Calculated properties

At the DFT-r2SCAN level, CoPd5Cu2 [I4/mmm, tetragonal] shows a quadrupole coupling size (Cu) of 7.82 MHz and a highest NQR line (Cu) of 4.05 MHz. According to DFT-r2SCAN, LaCu2Ga2 [I4/mmm, tetragonal] has a quadrupole coupling size (Cu) of 2.62 MHz, a highest NQR line (Cu) of 1.31 MHz, a field gradient Vzz (Ga) of 2.98 ×10²¹ V/m², a field gradient's asymmetry (Ga) of 0.00, a quadrupole coupling size (Ga) of 12.3 MHz and a highest NQR line (Ga) of 6.16 MHz. At the DFT-r2SCAN level, GdCoSi3 [I4mm, tetragonal] shows a quadrupole coupling size (Co) of 18.1 MHz and a highest NQR line (Co) of 3.87 MHz. At the DFT-r2SCAN level, LaSbO [C2/m] shows a quadrupole coupling size (Sb) of 476 MHz, a highest NQR line (Sb) of 143 MHz, a field gradient Vzz (O) of -0.10 ×10²¹ V/m², a quadrupole coupling size (O) of 0.059 MHz and a highest NQR line (O) of 0.016 MHz. According to DFT-r2SCAN, MgHf3Pd4 [P4/mmm] has a quadrupole coupling size (Pd) of 3.02 MHz and a highest NQR line (Pd) of 0.842 MHz. At the DFT-r2SCAN level, KMnO4 [Pnma] shows a quadrupole coupling size (Mn) of 2.68 MHz and a highest NQR line (Mn) of 0.803 MHz. Experimentally, KMnO4 (Pnma) has a quadrupole coupling of 1.95 MHz (for Mn, for ⁵⁵Mn, at 153 K, by nuclear magnetic resonance, on a powder). According to DFT-r2SCAN, ordered Hf0.5Zr0.5Cu2Al [P-6m2, hexagonal] has a quadrupole coupling size (Zr) of 12.0 MHz, a highest NQR line (Zr) of 3.61 MHz, a field gradient Vzz (Al) of 2.64 ×10²¹ V/m², a field gradient's asymmetry (Al) of 0.00, a quadrupole coupling size (Al) of 9.37 MHz and a highest NQR line (Al) of 2.81 MHz. At the DFT-r2SCAN level, TiGeSi [Fdd2, orthorhombic] shows a quadrupole coupling size (Ge) of 43.5 MHz, a highest NQR line (Ge) of 7.22 MHz, a field gradient Vzz (Si) of -3.81 ×10²¹ V/m² and a field gradient's asymmetry (Si) of 0.38. According to DFT-r2SCAN, Mg2RuAl [P4mm, tetragonal] has a quadrupole coupling size (Al) of 7.00 MHz and a highest NQR line (Al) of 2.10 MHz. According to DFT-r2SCAN, ordered In0.5Ga0.5N [Pmc2_1, orthorhombic] has a quadrupole coupling size (Ga) of 7.90 MHz and a highest NQR line (Ga) of 4.38 MHz. At the DFT-r2SCAN level, Ca4MgPd3 [I4/mcm] shows a quadrupole coupling size (Mg) of 1.62 MHz and a highest NQR line (Mg) of 0.486 MHz. At the r2SCAN+rVV10 level, Cs2MnSnS4 [Fddd, orthorhombic] shows a quadrupole coupling size (S) of 20.9 MHz and a highest NQR line (S) of 10.7 MHz.